## Hg4In4Pb9 in I4/m
r2SCAN results
net magnetization: 0.0 μB/atom

## elpasolite Cs2NaInF6
HSE06 results
net magnetization: 0.0 μB/atom

## Li2NiNCl in P4/mmm
r2SCAN results
net magnetization: 0.0 μB/atom

## CaSnGeO5 in C2/c
r2SCANh results
net magnetization: 0.0 μB/atom

## GdCI in C2/m
r2SCAN+rVV10 results
net magnetization: 0.0 μB/atom

## NaClO2 in C2/c
r2SCAN results
net magnetization: 0.0 μB/atom

## In4Te7Cl2 in P2/m
r2SCAN+rVV10 results
net magnetization: 0.0 μB/atom

## PdCu4Al2 in R-3m
r2SCAN results
net magnetization: 0.0 μB/atom

## La3Ti2N6 in I4/mmm
r2SCAN results
net magnetization: 0.0 μB/atom

## HgBeF4 in I41/a
r2SCAN results
net magnetization: 0.0 μB/atom

## Cs2MnV2O6Cl2 in Cmm2
r2SCAN+U results
net magnetization: 0.0 μB/atom

## YAgOSe in P4/nmm
r2SCAN results
net magnetization: 0.0 μB/atom

## CaBi2Sb2O9 in Fmm2
r2SCAN results
net magnetization: 0.0 μB/atom

## TiCuSn in P63/mmc
r2SCAN results
net magnetization: 0.0 μB/atom

## Li5Ni3O8 in Cm
r2SCANh results
net magnetization: 0.0 μB/atom

## YAuO2(SeO4) in P-1
r2SCAN+rVV10 results
net magnetization: 0.0 μB/atom

## Li2Nb2CN2 in P63mc
r2SCAN results
net magnetization: 0.0 μB/atom

## Hf3Ta5V16 in P-43m
r2SCAN results
remark: the magnetic order is undecided
net magnetization: 0.2 μB/atom

## Mg2SnO4 in P4122
HSE06 results
net magnetization: 0.0 μB/atom

## PdBrCl in P-1
r2SCAN+rVV10 results
net magnetization: 0.0 μB/atom

## GdScGe in I4/mmm
r2SCAN results
net magnetization: 2.7 μB/atom
lab value: saturation moment per atom = 2.333 μB (approximate)

## YZr2TaO8 in Fmm2
r2SCAN results
net magnetization: 0.0 μB/atom

## barium cerate in Imma
r2SCAN results
net magnetization: 0.0 μB/atom

## CoNbCl6 in P1
r2SCAN+U+rVV10 results
remark: the magnetic order is undecided
net magnetization: 0.2 μB/atom

## EuNi4B in P6/mmm
r2SCAN results
net magnetization: 1.1 μB/atom

## double perovskite cesium silver antimony chloride
PBE results
net magnetization: 0.0 μB/atom

## GaCrSe2 in R-3m
r2SCAN results
remark: the magnetic order is undecided
net magnetization: 0.8 μB/atom

## Hf2RuPtAs2 in P-4m2
PBE results
net magnetization: 0.0 μB/atom

## MgAl2Se4 in R-3m
r2SCAN+rVV10 results
net magnetization: 0.0 μB/atom

## RbKPtGe in P3m1
r2SCAN+rVV10 results
net magnetization: 0.0 μB/atom

## K4BaBi2 in R-3m
r2SCAN results
net magnetization: 0.0 μB/atom

## Sc6Nb2C5 in R-3m
LDA results
net magnetization: 0.0 μB/atom